Calculated properties

AgLaOSe in P4/nmm, -2% strain applied along the [001] axis
functional: r2SCAN+D3(BJ)-ATM
frequency of the lowest Γ-point optical mode (negative values denote imaginary frequencies): 47.75 1/cm
average high-frequency dielectric constant: 6.798
n_∞ (orientational average): 2.607

MgScZnGa in Pmmm
functional: r²SCAN
frequency of the lowest Γ-point optical mode (negative values denote imaginary frequencies): 76.59 1/cm

CBr4N2S3 in Pna21
functional: rVV10
frequency of the lowest Γ-point optical mode (negative values denote imaginary frequencies): 29.26 1/cm

VNi5 in Cmmm
functional: r²SCAN
frequency of the lowest Γ-point optical mode (negative values denote imaginary frequencies): 181.4 1/cm

MoWS2Se2 in P-6m2
functional: BEEF-vdW
frequency of the lowest Γ-point optical mode (negative values denote imaginary frequencies): 12.42 1/cm

Zn2Ca2SeS3 in C2
functional: GGA-PBEsol
frequency of the lowest Γ-point optical mode (negative values denote imaginary frequencies): 69.79 1/cm
average high-frequency dielectric constant: 5.977
n_∞ (orientational average): 2.445

VSrAsO6 in P312
functional: HSE
frequency of the lowest Γ-point optical mode (negative values denote imaginary frequencies): -78.30 1/cm

phenacite-type trigermanium tetranitride, strained +3.6% in shear between [1-100] and [11-20]
functional: r²SCAN
frequency of the lowest Γ-point optical mode (negative values denote imaginary frequencies): 112.1 1/cm
average high-frequency dielectric constant: 4.785
n_∞ (orientational average): 2.188
experiment: unstrained Ge3N4 (Fd-3m): refractive index 2.4 (Brillouin scattering combined with laser ultrasonics)

InRbCs2F6 in R-3
functional: r²SCAN
frequency of the lowest Γ-point optical mode (negative values denote imaginary frequencies): 18.19 1/cm
average high-frequency dielectric constant: 2.173
n_∞ (orientational average): 1.474
signed birefringence (n_ε − n_ω): -0.001

ZnTa in P4/mmm
functional: GGA-PBEsol
frequency of the lowest Γ-point optical mode (negative values denote imaginary frequencies): 161.9 1/cm
ab-plane electron-phonon resistivity at room temperature: 8.047 micro-ohm cm
phonon resistivity ρ_ph parallel to c at room temperature: 34.17 micro-ohm cm
electron-phonon coupling constant λ: 0.413
electron MFP at room temperature: 11.21 nm

In4AlGaN6 in Pm, -1% uniaxial strain along [100]
functional: HSE
frequency of the lowest Γ-point optical mode (negative values denote imaginary frequencies): 83.22 1/cm

rhombohedral AlBiO3 in R3c
functional: r²SCAN
frequency of the lowest Γ-point optical mode (negative values denote imaginary frequencies): 76.87 1/cm
average high-frequency dielectric constant: 5.428
n_∞ (orientational average): 2.330
signed birefringence (n_ε − n_ω): -0.062

Nb2W3Mo4 in P-3m1, -1% biaxial strain in the (0001) plane
functional: r²SCAN
frequency of the lowest Γ-point optical mode (negative values denote imaginary frequencies): 117.9 1/cm

AlSc6N7 in Immm, under biaxial strain of -0.8% in the (001) plane
functional: HSE
frequency of the lowest Γ-point optical mode (negative values denote imaginary frequencies): 79.95 1/cm

Mo2BaK2O8 in R-3m
functional: MACE-MPA-0+D3(BJ) (machine-learned potential)
frequency of the lowest Γ-point optical mode (negative values denote imaginary frequencies): -50.33 1/cm

TiRb2Cl4Br2 in I4/mmm, (001)-plane biaxial strain: +2.4%, cell clamped out of plane
functional: PET-OMat-S+D3(BJ) (machine-learned potential)
frequency of the lowest Γ-point optical mode (negative values denote imaginary frequencies): 19.48 1/cm

Sn2Cu2Ni3Co in Fmmm, at a pressure of 3 GPa
functional: r²SCAN
frequency of the lowest Γ-point optical mode (negative values denote imaginary frequencies): 75.49 1/cm

Zn4HgSeTe4 in Cm, under biaxial strain of +1.5% in the (001) plane
functional: Stillinger-Weber (force field)
frequency of the lowest Γ-point optical mode (negative values denote imaginary frequencies): 42.29 1/cm

Zr2Ni3 in Cmce
functional: GGA-PBEsol
frequency of the lowest Γ-point optical mode (negative values denote imaginary frequencies): 73.25 1/cm

InLa2N in P63/mmc
functional: PET-OMat-S (machine-learned potential)
frequency of the lowest Γ-point optical mode (negative values denote imaginary frequencies): 26.42 1/cm

InCu2LaO4 in P-3m1, under biaxial strain of -1.5% in the (0001) plane
functional: SevenNet-0 (machine-learned potential)
frequency of the lowest Γ-point optical mode (negative values denote imaginary frequencies): 27.90 1/cm

Mg4SnS4Te in R3m, on the lattice of Cd4SnS4Te
functional: r²SCAN
frequency of the lowest Γ-point optical mode (negative values denote imaginary frequencies): 39.74 1/cm

In2MgGeN4 in I-42m, under biaxial strain of -1% in the (100) plane
functional: HSE
frequency of the lowest Γ-point optical mode (negative values denote imaginary frequencies): 146.6 1/cm

CuAu2Ta in P4/mmm
functional: r²SCAN
frequency of the lowest Γ-point optical mode (negative values denote imaginary frequencies): 81.68 1/cm